Calculated properties

With r2SCAN, we obtain for rhombohedral CsBe2BO3F2 (#155) an average volume per atom of 14 Å³/atom. When it is measured, the volume is 13.58 Å³/atom (293 K, diffraction).
With SCAN, we obtain for w-InN an average volume per atom of 16 Å³/atom. In the lab, it shows a volume of 15.39 Å³/atom (diffraction).
Calculations on NiAs-type MgSe (#194) with LDA yield an average volume per atom of 20 Å³/atom.
With MACE-MPA-0+D3(BJ) (machine-learned potential), we obtain for CuZnInSe3 (Cm) an average volume per atom of 24 Å³/atom.
With r2SCAN, we obtain for trigonal ordered InP0.5As0.5 (#164) (ordered P-3m1 structure with 12% unlike-atom pairs) an average volume per atom of 22 Å³/atom.
With r²SCAN+U, we obtain for CrP3O9 (P-6c2) an average volume per atom of 14 Å³/atom. When CrP3O9 (Cc) is measured, the volume is 11.93 Å³/atom (diffraction).
Calculations on Cs2LiScCl6 (R-3m) with r²SCAN+rVV10 yield an average volume per atom of 27 Å³/atom. In experiments on Cs2LiScCl6 (R-3m), the volume is 27.66 Å³/atom (diffraction).
With r²SCAN+U, we obtain for monoclinic MoSrF5 (#15) an average volume per atom of 15 Å³/atom.
Calculations on SrAg2GeSi (I4mm) with PBEsol yield an average volume per atom of 20 Å³/atom.
Calculations on C8H5NOS2 (Pna21) with r²SCAN+rVV10 yield an average volume per atom of 11 Å³/atom.
With PBEsol, we obtain for orthorhombic In5GaAs3Sb3 (#25) ([100] axis strained uniaxially by +1.2%) an average volume per atom of 31 Å³/atom.
Calculations on orthorhombic NiNb5 (#65) (under 5 GPa) with vdW-DF3-opt1 yield an average volume per atom of 16 Å³/atom. When NiNb5 (Fd-3m) at ambient pressure is measured, the volume is 16.44 Å³/atom (diffraction).
Calculations on orthorhombic PdNb4 (#69) with r2SCAN yield an average volume per atom of 17 Å³/atom.
With r2SCAN, we obtain for tetragonal Ta2O5 (#141) an average volume per atom of 14 Å³/atom. Measurements on Ta2O5 (Pmmm) find a volume of 12.73 Å³/atom (diffraction).
Calculations on orthorhombic ThCa2S4 (#65) with MS-PBEl yield an average volume per atom of 28 Å³/atom.
Calculations on monoclinic RuAsTe (#14) with HSE06 yield an average volume per atom of 19 Å³/atom.
Calculations on tetragonal BiYLa (#129) with r2SCAN yield an average volume per atom of 33 Å³/atom.
Calculations on monoclinic CrAgTl2Br6 (#14) with r²SCAN+U+rVV10 yield an average volume per atom of 28 Å³/atom.
With r2SCAN, we obtain for Ag2Te (P63/mmc) an average volume per atom of 23 Å³/atom. In experiments on Ag2Te (P21/c), the volume is 22.56 Å³/atom (297 K, diffraction).
Calculations on hexagonal ZrO with r2SCAN yield an average volume per atom of 13 Å³/atom. Measurements on ZrO (Fm-3m) find a volume of 12.33 Å³/atom (diffraction).
With r²SCAN+rVV10, we obtain for tetragonal Bi2Y2Ba2S (#139) an average volume per atom of 34 Å³/atom.
With r2SCAN, we obtain for monoclinic SnZrS2Se2 (#8) (ε_biax = +3% in the (010) plane) an average volume per atom of 27 Å³/atom.
With PET-MAD-S 1.6 (machine-learned potential), we obtain for Si-III (under 1.5 GPa) an average volume per atom of 18 Å³/atom. Experimentally, Si (Ia-3) at ambient pressure has a volume of 18.26 Å³/atom (diffraction).
With r2SCAN, we obtain for C14 TiZn2 (P63/mmc) an average volume per atom of 15 Å³/atom. Experimentally, it has a volume of 15.19 Å³/atom (diffraction).
Calculations on orthorhombic Pt2Mo (#71) (ε_biax = -1.6% in the (100) plane) with r2SCAN yield an average volume per atom of 15 Å³/atom. In the lab, unstrained Pt2Mo (Immm) shows a volume of 15.06 Å³/atom (diffraction).
With r²SCAN+rVV10, we obtain for orthorhombic RhSrBaP (#38) an average volume per atom of 27 Å³/atom.
Calculations on SrBi6V4O20 (P-1) with r2SCAN yield an average volume per atom of 15 Å³/atom.
Calculations on tetragonal AuCuPtTi (#119) with EAM (force field) (remark: doubtful: it relaxed to a cell whose proportions differ from the given one's by over 8%) yield an average volume per atom of 15 Å³/atom.
Calculations on pyrite-type MnS2 with r2SCAN yield an average volume per atom of 19 Å³/atom. As measured, it has a volume of 18.76 Å³/atom (diffraction).
Calculations on α-cristobalite GeO2 (ε_biax = +2% in the (110) plane) with PET-OMAD-S (machine-learned potential) yield an average volume per atom of 15 Å³/atom. In experiments on unstrained GeO2 (P42/mnm), the volume is 9.21 Å³/atom (diffraction).
With r2SCAN, we obtain for orthorhombic AuAgK2 (#63) an average volume per atom of 30 Å³/atom.
Calculations on beta-HgI2 (under 1 GPa) with r²SCAN+D3(BJ) yield an average volume per atom of 37 Å³/atom. Experimentally, HgI2 (Cmc21) at ambient pressure has a volume of 40.75 Å³/atom (diffraction).